DFT results

TaMo3 [P2/m] was studied in GGA-PBEsol, where its V/N equals 15.8 Å³/atom.
Within HSEsol, CdAuO2 [P-1] is found to have a V/N of 14.0 Å³/atom.
Within r²SCAN+rVV10, tetragonal CrNi4 [I4/m] is found to have a V/N of 10.4 Å³/atom.
trigonal Li2SrS2 [P-3m1] was studied in r²SCAN, where its V/N equals 20.4 Å³/atom.
AgAuCl4 [C2/c] (-2% biaxial strain in the (001) plane) was studied in rVV10, where its V/N equals 24.1 Å³/atom. When unstrained AgAuCl4 (C2/c) is measured, the volume is 24.88 Å³/atom (diffraction).
tetragonal LaIrIn2Te [P4/mmm] was studied in r²SCAN+rVV10, where its V/N equals 28.7 Å³/atom.
WMoO4 [P21] was studied in HSEsol, where its V/N equals 10.7 Å³/atom.
monoclinic (NH3OH)2TiF6·2H2O [P2_1/c] was studied in r²SCAN+U+rVV10, where its V/N equals 8.3 Å³/atom. In the lab, (NH3OH)2TiF6·2H2O (P21/c) shows a volume of 8.71 Å³/atom (diffraction).
MgHg6S7 [R3m] was studied in PET-OMAD-S (machine-learned potential), where its V/N equals 24.9 Å³/atom.
Within r²SCAN, monoclinic Ag2TeO4 (silver tellurate) [C2/m] is found to have a V/N of 13.5 Å³/atom.
Within vdW-DF3-opt2, trigonal TaTi2SiC4 [P3m1] is found to have a V/N of 12.7 Å³/atom.
Within HSE, tetragonal HfZrCu2SnSiP2 [P-4m2] (periodic 2/2 multilayer) is found to have a V/N of 16.2 Å³/atom.